Calculated properties

formula  symmetry  functional  remark  ΔEf [eV per atom]  measured
triclinic Cl2Cu3O6Se2  P-1  r²SCAN  -  -0.78  -
HfZrMoRh  P4mm  HSE06  -  -0.55  -
orthorhombic AgHfRbSe3  Cmcm  r²SCAN  -  -1.20  -
tetragonal Co5MnP  P4/mmm  AM05  doubtful: it includes the strain energy of another functional's geometry  -0.20  -
tetragonal BRe  I4_1/amd  MACE-MPA-0 (machine-learned potential)  -  -0.10  -
Tm2Co2Al  Immm  r²SCAN  -  -0.35  -
Y2Pt3AgAl4  P-4m2  r²SCAN  -  -1.01  -
hexagonal MnS2 (manganese disulfide)  P6_3mc  rev-vdW-DF2  -  -0.69  MnS2 (hauerite, Pa-3): formation enthalpy -223.8 kJ/mol (298 K)
PrAgAl3  I4mm  GGA-PBEsol  -  -0.37  -
monoclinic Ba3Be2O5  P2_1/c  r²SCAN  -  -2.88  -
trigonal CsP2ScSe6  P312  r2SCAN+rVV10  -  -0.87  -
trigonal ScSiTe3  P-31m  r2SCAN+rVV10  -  -0.80  -
trigonal CuIr2Mg6  P-3m1  r²SCAN  -  -0.26  -
orthorhombic PbRh2Sn3  Fmm2  HSE06  -  -0.42  -
rhombohedral BaGe2N5Nb  R3m  r²SCAN  -  -0.68  -
monoclinic UMoO6 (uranyl molybdate)  P2_1/c  r²SCAN  -  -2.68  formation enthalpy -1972 kJ/mol (at 298 K, by scanning calorimetry of its decomposition)
CaFeOSe  Cmc21  r²SCAN  -  -1.83  -
orthorhombic Ga2ScY3  Ibam  r²SCAN  -  -0.50  -
orthorhombic ruthenium diboride  -  LDA  doubtful: it includes the strain energy of another functional's geometry  -0.30  -
NbWCN  Pmm2  r²SCAN  -  -0.70  -
rhombohedral Ge2Se3  R-3m  rVV10  -  -0.18  -
hexagonal KTl  P6_3/mmc  r²SCAN  -  -0.15  KTl (Cmce): formation enthalpy -0.293 eV/atom (298 K)
C2H6Mg  P21/c  HSE06+D3(BJ)  doubtful: it includes the strain energy of another functional's geometry  -0.07  -
tetragonal FeLaRuSi2  I-4m2  MACE-MPA-0 (machine-learned potential)  -  -0.74  -